DFT results

PBEsol predicts that a (110) thin film of Pd2RuHf3 (about 9 Å thick) has a lattice constant a of 4.513 Å, a b of 10.20 Å, an average nearest-neighbour interatomic distance of 2.708 Å and a distance between the outermost atomic planes of 6.975 Å.

r²SCAN gives MgGeO3 [C2221] an elastic shear modulus of 25 GPa and a Young's modulus E of 66 GPa.

HSE06 + spin-orbit coupling gives the Ge/Ga0.625In0.375P heterojunction on GaAs(110) (remark: this method failed a lab check: barrier for electrons) a conduction-band offset (second layer minus the first layer) of 0.249 eV.

r²SCAN gives a neutral Sb vacancy in Au5SiSb [P4/mmm] (28-atom cell) a near-Fermi-level density of states (DOS, window half-width ≈ 0.4 eV) of 0.299 states/eV per atom.

r²SCAN gives Cd6S2SeTe3 [P3m1] a D_calc of 5.406 g/cm^3, an average nearest-neighbour interatomic distance of 2.663 Å, a lattice constant a of 4.426 Å, a unit cell dimension c of 21.73 Å and a Cd-site bond length averaged over the 4 nearest neighbours of 2.717 Å.

r²SCAN gives tetragonal scheelite VBiO4 (remark: without LO-TO splitting) a highest-frequency Γ mode without LO–TO splitting of 825 1/cm. Experimentally, VBiO4 (monoclinic scheelite (clinobisvanite), C2/c) has a highest zone-centre phonon of 826 cm⁻¹ (powder, Raman spectroscopy).

r2SCAN+rVV10 predicts that BiNa2K4Sb [P-6m2] has a splitting of the top two valence bands of 0.00 eV.

r2SCAN shifted to the HSE06 gap gives BaCmSi4N7 [P63mc] a static index of refraction (electronic only) of 2.18, a high-frequency dielectric constant of 4.77, a refractive index at 589 nm of 2.24, a zero-frequency electronic birefringence Δn(0) of 0.009, a 589 nm birefringence of 0.011 and a V-number of 32.

r²SCAN gives Sr5Al6 [P-6m2] a reflectance trough wavelength of 390 nm and a reflectivity at the dip of 47 %.

MS2 gives gamma-TiAl [P4/mmm] a bulk modulus B0 of 115 GPa. Experiment gives TiAl (γ, P4/mmm) a bulk modulus of 110 GPa (298 K).

r²SCAN gives (110)-oriented WSi2 contact on (001)-oriented silicon, with gallium substituted for silicon at the interface (1.12×10¹⁴ per cm²) (remark: an idealized interface; this method failed its lab check) an energy on the substitutional site in the interior of Si relative to the main interface site of 1.05 eV, an energy at the substitutional site in the seventh Si atomic layer relative to the main interface site of 0.99 eV, a ΔE (substituting for Si in Si atomic layer 3, relative to the main interface site) of 0.56 eV, an E_rel (substitutional, Si atomic layer 2, main interface site = 0) of 0.28 eV, a site energy w.r.t. the main interface site (substitutional, 1st Si atomic layer) of 0.24 eV and an energy with respect to the main interfacial site when replacing silicon in the first atomic layer of WSi2 of 0.00 eV.

r²SCAN gives Ti2HfN2 [Immm] (at 5 GPa) a lattice constant a of 3.093 Å, a b of 4.083 Å, a unit cell dimension c of 9.522 Å, a D_calc of 8.347 g/cm^3, an average nearest-neighbour interatomic distance of 2.083 Å and a shortest bond length from Ti to its first coordination sphere of 2.052 Å.

r²SCAN gives Ga2LiKCs4F12 [R-3m] a F_vib(50 K) of 41 meV atom⁻¹, a F_vib(100 K) of 36 meV atom⁻¹, a F_vib(200 K) of 18 meV atom⁻¹, a F_vib(298 K) of -10 meV atom⁻¹, a F_vib(600 K) of -137 meV atom⁻¹ and a F_vib(1000 K) of -364 meV atom⁻¹.

HSE06 + spin-orbit coupling predicts that electrons in MgCdSeS [R3m] has a thermoelectric power at 600 K and a carrier density of 1e+18 cm⁻³ of -369 uV/K, a thermoelectric power at 600 K and a carrier density of 1e+19 cm⁻³ of -183 uV/K and a thermoelectric power at 600 K and a carrier density of 1e+20 cm⁻³ of -57 uV/K.

r2SCAN+U predicts that Ba(VO)2(AsO4)2 [Cc] has an E_above_hull of 6 meV atom⁻¹ and a D_calc of 4.64 g/cm^3.

r2SCAN+rVV10 with HSE06 band edges predicts that orthorhombic BaGeO3 (001)/rhombohedral Sb2Te3 (0001) has a valence-band offset (film minus the substrate) of -2.09 eV and a conduction-band offset (film minus the substrate) of 3.21 eV.